First-principles data

We ran r2SCAN+rVV10 on the (100) surface plane of GaPdMg (#107) (8.1 Å thick film) and found that its calculated bandgap is 0.0 eV.
When olivine-type Mg2GeSe4 (r2SCAN-optimized structure) is calculated with r2SCAN0, the calculated bandgap is 3.3 eV. Experimentally, it has a band gap of 2.02 eV (orthorhombic, single crystal).
When Hf6CoIr5 (P2/m) is calculated with DFT (r2SCAN), the calculated bandgap is 0.0 eV.
We ran hybrid DFT (HSE06) on Ga2SnCl8 (C2/m) and found that its calculated bandgap is 4.4 eV.
When Pd12V3Nb (#123) is calculated with DFT (r2SCAN), the calculated bandgap is 0.0 eV.
We ran r2SCAN-L on Cu2CrS4 (I-42m) and found that its calculated bandgap is 0.3 eV.
When the (101) surface of tetragonal scheelite BiVO4 (I41/a) (14.0 Å film) is calculated with HISS, the calculated bandgap is 4.1 eV.
When AgNaGeF6 (#150) is calculated with hybrid DFT (HSE06), the calculated bandgap is 4.6 eV.
When PtAgTlF6 (#149) is calculated with DFT (PBEsol), the calculated bandgap is 1.7 eV.
We ran r2SCAN+U on U3NiO10 (#2) and found that its calculated bandgap is 2.1 eV.
When LiNO3 (#167) is calculated with DD-r2SCANH, the calculated bandgap is 7.9 eV.
We ran DFT (PBEsol) on ScTi3 (Cmcm) and found that its calculated bandgap is 0.0 eV.
We ran HSE03+SOC on the (10-10) surface plane of TaCaN2 (#166) (4.5 Å thick film) and found that its calculated bandgap is 0.0 eV.
When WTlCs2F6 (#225) is calculated with r2SCAN+U, the calculated bandgap is 3.3 eV.
We ran hybrid DFT (HSE06) on AlGa2N3 (#44) and found that its calculated bandgap is 3.8 eV. In experiments on AlGa2N3 (alloy, P63mc), the band gap is 4.09 eV (film, photoluminescence peak).
We ran PBEsol+DMFT on GaCoFeRu (#129) and found that its calculated bandgap is 0.0 eV.
When Na2TmYTe4 (P2/m) is calculated with r2SCAN+rVV10 (remark: 4f levels left out), the calculated bandgap is 1.5 eV.
We ran hybrid DFT (HSE06) on PbLi2SiSe2S2 (#5) and found that its calculated bandgap is 2.6 eV.
When CsScSe2 (C2/c) is calculated with DD-r2SCANH, the calculated bandgap is 3.9 eV.
When Sc5Sb4S (I4/mmm) is calculated with DFT (r2SCAN), the calculated bandgap is 0.0 eV.
When PtScMg (#63) (-4.5% (001) biaxial strain, out-of-plane dimension fixed) is calculated with MN12-SX, the calculated bandgap is 0.0 eV.
When Cd4As2I3 (Pa-3) is calculated with HSE06, corrected for spin-orbit coupling, the calculated bandgap is 2.0 eV.
We ran hybrid DFT (HSE06) on KSi2O5H (#12) and found that its calculated bandgap is 6.6 eV.
We ran B3LYP on LaFCl2 (#160) and found that its calculated bandgap is 6.3 eV.